DFT results

r2SCAN+D3, under hydrostatic pressure run on FeOCl (space group Pmmn) finished: bulk elastic modulus = 28 GPa; vs expt.: bulk modulus = 45 GPa (FeOCl type, 6 K, XRD equation of state)
r2SCAN run on hexagonal Zr5Sb3P (space group P6_3/mcm) finished: bulk elastic modulus = 119 GPa
r2SCAN run on monoclinic SrPt4P6 (space group C2/c) finished: bulk elastic modulus = 154 GPa
PBEsol run on tetragonal Sc4Pb2O (space group I4/mmm) finished: bulk elastic modulus = 85 GPa
r2SCAN run on tetragonal HfZn12 (space group I4/mmm) finished: bulk elastic modulus = 108 GPa
r2SCAN run on orthorhombic Ca2CuAg (space group Amm2) finished: bulk elastic modulus = 39 GPa
r2SCAN+rVV10 run on monoclinic Ta2TeSe2 (space group P2_1/m) finished: bulk elastic modulus = 81 GPa
PET-OMAD-S (machine-learned potential) run on tetragonal ordered In2SnSe0.5S0.5 (space group I-4) finished: bulk elastic modulus = 40 GPa